DFT results

When trigonal RbK2I3 in P-3m1, #164 is calculated with DFT (r2SCAN), the E_f is -1.83 eV/atom.

We ran DFT (r2SCAN) on tetragonal CaSe2 in I4/mcm, #140 and found that its E_f is -1.49 eV/atom.

We ran MACE-MPA-0 (machine-learned potential) on orthorhombic PdCo2PtGe2 in Amm2, #38 and found that its E_f is -0.15 eV/atom.

When Ti3AlC in Pm-3m is calculated with DFT (LDA), the E_f is -0.65 eV/atom.

When trigonal TlPbPuBr6 in P-31c, #163 is calculated with r2SCAN+U, the E_f is -1.46 eV/atom.

We ran r2SCAN+SOC on hexagonal Mg3Pd2Ag3 in P-62m, #189 (remark: doubtful: it includes the strain energy of another functional's geometry) and found that its E_f is -0.35 eV/atom.

We ran DFT (r2SCAN) on orthorhombic Sn4Se2STe in Cmmm, #65 and found that its E_f is -0.36 eV/atom.

We ran DFT (r2SCAN) on a statistically disordered mixed crystal of LaPd0.5Sc0.5O3 in Pnma, #62 and found that its E_f is -2.99 eV/atom.

When CsCl-type ScRu is calculated with MACE-MPA-0 (a learned potential that was trained on PBE), at its own relaxed structure and not DFT's, the E_f is -0.53 eV/atom. Experiment gives it a formation enthalpy of -89 kJ/mol, or -0.4612 eV/atom (powder, direct synthesis calorimetry).

When monoclinic AgCdInS3 in Cm, #8 is calculated with PET-OMat-S (machine-learned potential), the E_f is -0.50 eV/atom.

We ran DFT (r2SCAN) on FeCo7 in P4/mmm and found that its E_f is -0.01 eV/atom.

We ran DFT (PBEsol) on cubic RuPdSi2 in Fm-3m, #225 and found that its E_f is -0.35 eV/atom.

When B32 LiAl is calculated with DFT (r2SCAN), the E_f is -0.19 eV/atom. As measured, it has a formation enthalpy of -48.6 kJ/mol, or -0.252 eV/atom (experimental value quoted from Barin's thermochemical tables).

When CuAl2O4 spinel is calculated with r2SCAN+D3, the E_f is -2.54 eV/atom. Experimentally, it has a formation enthalpy of -1823 kJ/mol (298 K).

We ran PET-OMat-S+D3(BJ) (machine-learned potential) on SbSeS in Cm and found that its E_f is -0.27 eV/atom.

We ran DFT (r2SCAN) on orthorhombic Cu4AuZn3 in Pmma, #51 and found that its E_f is -0.10 eV/atom.

We ran DFT (PBEsol) on monoclinic La4N2S3 in C2/c, #15 and found that its E_f is -1.98 eV/atom.

When orthorhombic ScHf2P in Cmcm, #63 is calculated with DFT (r2SCAN), the E_f is -0.83 eV/atom.

When monoclinic ZnIn2TeS3 in P2/m, #10 is calculated with r2SCAN+rVV10, the E_f is -0.71 eV/atom.

When triclinic Ba2CuMgMn2F14 in P-1, #2 is calculated with r2SCAN+U, the E_f is -3.25 eV/atom.

We ran DFT (PBEsol) on orthorhombic WPt in Pmma, #51 and found that its E_f is -0.27 eV/atom.

When Ca5MgTe6 in C2/m is calculated with SevenNet-l3i5 (machine-learned potential), the E_f is -1.50 eV/atom.

When triclinic Ti5Mo in P-1, #2 is calculated with DFT (LDA) (remark: doubtful: it includes the strain energy of another functional's geometry), the E_f is -0.02 eV/atom.

We ran LAK on rhombohedral Sc2SnP in R-3m, #166 (remark: doubtful: it includes the strain energy of another functional's geometry) and found that its E_f is -1.02 eV/atom.

When YMgRu in P-62m is calculated with DFT (r2SCAN), the E_f is -0.19 eV/atom.

We ran WC on hexagonal Ni2Ge in P-62m, #189 (remark: doubtful: it includes the strain energy of another functional's geometry) and found that its E_f is -0.33 eV/atom. In the lab, Ni2Ge (Pnma) shows a formation enthalpy of -110.1 kJ/mol.

When orthorhombic Ti4AuC2 in Cmcm, #63 is calculated with DFT (r2SCAN), the E_f is -0.75 eV/atom.

We ran rev-vdW-DF2 on tetragonal LaNbSi in P4/nmm, #129 and found that its E_f is -0.54 eV/atom.

When Na2TlCeI6 in R3 is calculated with r2SCAN+U, the E_f is -1.42 eV/atom.

We ran DFT (r2SCAN) on orthorhombic SrMg5Sn2 in Immm, #71 and found that its E_f is -0.30 eV/atom.

When monoclinic SrLaMgRuO6 in Pc, #7 is calculated with DFT (r2SCAN), the E_f is -2.69 eV/atom.

When orthorhombic K2MnSe2 in Ibam, #72 is calculated with hybrid DFT (HSE06) (remark: not the ground state), the E_f is -1.25 eV/atom.